Computed values

Task: estimate the r²SCAN result for Zr₃PdPtAuZn₃ (P6̄, hexagonal).
Answer: hyperbolic spectral bandwidth Δ(ħω) 0.00 eV and absorptive part ε2 of the interband dielectric function averaged from 800 to 2500 nm 36

Task: estimate the r²SCAN result for TbFeGe2 (P21/m).
Answer: partial DOS of Tb 5d states at EF per eV and Tb atom 0.49, partial DOS of Fe 3d states at EF per eV and Fe atom 0.83, partial DOS of Ge 4s states at EF per eV and Ge atom 0.033 and partial DOS of Ge 4p states at EF per eV and Ge atom 0.21

Task: estimate the r²SCAN result for Dy₃NiAlS₇ (P6₃, hexagonal) (absolute temperature 600 K).
Answer: κ_lat 0.99 W/m·K, κ_lat without phonon-isotope scattering 0.99 W/m·K, κph with boundary scattering for 100 nm grains 0.83 W/m·K, lattice thermal diffusivity 0.49 mm²/s, isochoric heat capacity Cv 2.00 MJ/(m³ K) and anharmonic phonon linewidth as a percentage of phonon frequency (weighted by heat capacity) 4.6

Task: estimate the r²SCAN result for Sr2NpVO6 (P21/c).
Answer: theoretical VBM–CBM gap 0.29 eV

Task: estimate the r²SCAN result for LuCuIn (P6̄2m, hexagonal).
Answer: phonon energy at which the cumulative resistivity at 77 K reaches 50% of its total 9.7 meV

Q: What does r²SCAN give for Rb2CrF8 (C2/m)?
A: The formation energy relative to the convex hull is 41 meV per atom, the cohesive energy (E_coh) is 3.57 eV/atom and the ρ is 2.93 g cm⁻³.

Task: estimate the r²SCAN result for BaSrIn₆ (P6̄m2, hexagonal).
Answer: Fermi-level density of states 0.50 per eV per atom

In the lab, BaHgSe2 (Pmc21) shows a band gap of 1.56 eV (optical diffuse reflectance spectroscopy).
Task: estimate the revPBE+D3 result for BaHgSe₂ (Pmc2₁, orthorhombic).
Answer: theoretical VBM–CBM gap 0.95 eV

Q: What does r2SCAN+rVV10 give for a neutral Cu vacancy (VCu) in stannite-type Cu₂CdGeTe₄ (Cu-rich limit)?
A: The ΔEf without atomic relaxation is 0.37 eV.

Q: What does PBEsol give for Bi₂SO₆ (Ccce, orthorhombic)?
A: The volume per atom is 13.2 Å3/atom.

Q: What does r2SCAN+rVV10 give for Tl2S (R3)?
A: The average atomic basin volume of thallium from Bader analysis is 29.6 Å^3 and the average atomic basin volume of sulfur from Bader analysis is 27.3 Å^3.

Q: What does B3LYP give for rock-salt ytterbium(II) selenide?
A: The elastic stiffness constant C33 is 105 GPa, the elastic stiffness constant C44 is 28.8 GPa and the elastic stiffness constant C66 is 28.8 GPa.